When Cd on Te's site in MgCdTe2 (space group Pmn21) (site 2a at 0 0.08 0.37, in the growth that favours it most) is calculated with r²SCAN+rVV10 with HSE06 band edges (remark: further charges may be stable), the defect formation energy at mid-gap is 2.92 eV.

When CdSn2O2IBr (space group No. 8) is calculated with r²SCAN+rVV10, the nearest-neighbour bond length d(Sn–O) is 2.13 Å, the nearest-neighbour bond length d(Cd–O) is 2.28 Å, the nearest-neighbour bond length d(Cd–Br) is 2.76 Å and the nearest-neighbour bond length d(Cd–I) is 2.96 Å.

We ran r²SCAN shifted to the HSE06 gap on Ge7Si9 (space group P1) and found that its calculated absorption onset relative to the band gap is 1.31 eV, its photon energy at which the direct absorption coefficient reaches 10 μm⁻¹ is 2.69 eV, its direct-transition absorption coefficient α(589 nm) is 0.35 per μm and its ideal solar cell efficiency for a 0.5 μm thick absorber with direct absorption only is 8.6 %.

When Cs3Pb2NpS6 (space group No. 12) is calculated with r²SCAN+rVV10, the net spin moment is 0.0 μ_B/atom.

When MnPt5Ge (space group No. 123) is calculated with r²SCAN + spin-orbit coupling, the spin part of the magnetisation is 0.46 T.

When Mn3GeN (space group No. 140) is calculated with r²SCAN (remark: metallic, and in good metals electrons carry most of the heat), the B/G is 1.80, the longitudinal elastic wave velocity (vl) is 5.21 km s⁻¹, the S-wave velocity VS is 2.95 km s⁻¹, the mean acoustic wave velocity is 3.28 km s⁻¹, the Debye temperature is 420 K and the minimum lattice thermal conductivity κ_min is 1.1 W/m·K.

We ran a fit to the RPA's screening (on r²SCAN's bands) on LaCO (space group C2/m) and found that its range-separation parameter is 1.37 Å⁻¹.

We ran r²SCAN+rVV10 on Ba2GaSnN (space group No. 11) and found that its average volume per atom is 29 Å³ per atom.

When LiMnO(AsO4) (space group No. 2) (at 600 kelvin) is calculated with r²SCAN+U, the lattice contribution to the thermal conductivity parallel to a is 3.3 W/m·K, the lattice thermal conductivity κl in the b direction is 3.6 W/m·K and the κL,c is 3.9 W/m·K.

When La3MnGa5O14 (space group P321) is calculated with HSE06, the calculated minimum vertical gap between the valence and conduction bands is 4.23 eV.

We ran r²SCAN+rVV10 with HSE06 band edges on the Co (0001)/1L SnSe junction (remark: the sheet didn't stay whole; this method failed a lab check: a barrier's change between two contacts, against spectra) and found that its n-SBH is 0.702 eV and its p-SBH is 0.843 eV.

When La2N2Se (space group C2/c) is calculated with r²SCAN, the mean Bader charge on lanthanum atoms is 1.81 e, the mean Bader charge on nitrogen atoms is -1.14 e and the mean Bader charge on selenium atoms is -1.34 e.

When Na2Ba4Ru2O11 (space group Amm2) is calculated with r²SCAN, the formation energy is -2.1 eV atom⁻¹.

We ran r²SCAN on gallium niobate (space group No. 12) (biaxially strained by +3% in the (010) plane) and found that its lowest zone-center optical phonon frequency (negative if imaginary) is 121.5 cm-1.

We ran r²SCAN+rVV10, against HSE06's band edges on a Pd dopant on an Ag site in AgCdBeAlS4 (space group No. 82) and found that its EC − ED is 2.43 eV, its acceptor ionization energy ΔEA from the valence band edge is 2.14 eV, its trap depth of the deepest defect level, relative to the nearest band edge is 1.01 eV, its peak position of the acceptor luminescence band is 1.73 eV and its defect capture barrier Eb (classical) is 1.80 eV.

We ran PBEsol on MgCd4SSe4 (space group Imm2) and found that its average volume per atom is 27 Å³ per atom.

We ran SCAN on Bi2Se2Te (space group No. 160) and found that its calculated lowest direct band-gap energy E_dir is 0.496 eV. Measurements on Bi2Se2Te (alloy, R-3m) find a band gap of 0.25 eV (ARPES at 10-80 K).

When Au5Ga2Sn2 (space group No. 12) is calculated with r²SCAN, the average volume per atom is 22 Å³ per atom.

When Cu2ZnGeTe3S (space group No. 8) is calculated with HSE06 + spin-orbit coupling, the intrinsic Seebeck coefficient along the direction of highest electrical conductivity at room temperature is 111 μV/K, the intrinsic Seebeck coefficient along the direction of highest electrical conductivity at 600 K is 17 μV/K, the intrinsic Seebeck coefficient along the direction of highest electrical conductivity at 900 K is -4 μV/K, the Seebeck coefficient S of the undoped material at room temperature along the axis of second-highest conductivity is -181 μV/K, the Seebeck coefficient S of the undoped material at 600 K along the axis of second-highest conductivity is -78 μV/K and the Seebeck coefficient S of the undoped material at 900 K along the axis of second-highest conductivity is -40 μV/K.

We ran r²SCAN on SrCoN3 (space group C2/m) and found that its effective mass of electrons is 6.30 m0.

We ran r²SCAN+U on Ba2AcPuO6 (space group P21/c) and found that its energy above the hull (EAH) is 0.0 meV/atom and its density is 7.75 g/cm^3.

We ran r²SCAN on a (100) slab of Sn7VO16 (space group No. 71) and found that its γ_surf is 1.2 J/m².

When Ti8WSb2 (space group Immm) is calculated with r²SCAN, the Ti-3d N(EF) per eV per Ti atom is 0.73, the W-5d N(EF) per eV per W atom is 0.24, the Sb-5s N(EF) per eV per Sb atom is 0.008 and the Sb-5p N(EF) per eV per Sb atom is 0.059.

We ran r²SCAN+rVV10 on C14H10Cl2N4 (space group C2/c) and found that its Vzz(Cl) is 35.3 ×10²¹ V/m², its η of the EFG at Cl is 0.10, its absolute value of the nuclear quadrupole coupling constant of chlorine is 69.7 MHz and its highest ν_NQR(Cl) is 34.9 MHz.